Calculated properties

formula & space group & system & theory & remark & result & experiment \\
\hline
IrCr2AsO8 & Cmmm & - & HSE06 & doubtful & largest spin moment on one atom 2.776 μB & - \\
rutile nickel difluoride & P4$_{2}$/mnm & - & LDA & - & largest spin moment on one atom 1.539 μB & ordered moment 2 μB (rutile, for Ni) \\
KVSe2 & P63/mmc & (11-20) surface, 3.5 Å film & r2SCAN & - & largest spin moment on one atom 1.845 μB & - \\
CaCu$_{3}$Ge$_{4}$O$_{12}$ & Im-3 & - & optB86b-vdW+U+SOC & - & largest spin moment on one atom 0.723 μB; largest orbital moment on one atom, in size 0.152 μB & ordered moment 1.1 μB (polycrystal, for Cu, 5 K, SQUID saturation magnetization per Cu) \\
TiCo & Pm-3m & -3.6% uniaxial strain along [111] & vdW-DF & doubtful & largest spin moment on one atom 0.786 μB & - \\
MnHg$_{3}$Se$_{4}$ & P-42m & - & r2SCAN & - & largest spin moment on one atom 4.401 μB & - \\
InFeTa$_{2}$O$_{8}$ & Cm & - & PBEsol & - & largest spin moment on one atom 3.988 μB & - \\
Cr$_{3}$AgS$_{8}$ & C2/m & - & HSE06 & - & largest spin moment on one atom 2.977 μB & - \\
VNbO4 & C2/c & - & TASK & - & largest spin moment on one atom 1.889 μB & - \\
ordered NbVS$_{2.5}$Se$_{1.5}$ & P3m1 & at 3 GPa & HSE06+D3(BJ) & - & largest spin moment on one atom 1.301 μB & - \\
MnRhCl$_{6}$ & C2 & spins 120° spiral & rev-vdW-DF2 & - & largest spin moment on one atom 3.647 μB; energy relative to the parallel start 0.185 meV per Mn atom & - \\
Rb$_{2}$MnF$_{5}$ & P4/mmm & - & PBEsol & - & largest spin moment on one atom 3.279 μB & ordered moment 3.3 μB (for Mn, neutron powder diffraction) \\
CrSO4 & C2/c & - & PBEsol+SOC & - & largest spin moment on one atom 3.624 μB; largest orbital moment on one atom, in size 0.035 μB & - \\
Ba$_{2}$CuP$_{2}$O$_{8}$ & - & film with its surfaces parallel to the (001) planes, about 13 Å thick, with S for the outermost O & EV93 & - & largest spin moment on one atom 0.574 μB & - \\
RbCuMnTe2 & I-4m2 & - & HSE12s & - & largest spin moment on one atom 4.540 μB & - \\
(110) Fr$_{3}$FeF$_{6}$ surface & Fm-3m & 10.1 Å film & sX-LDA & - & largest spin moment on one atom 4.605 μB & - \\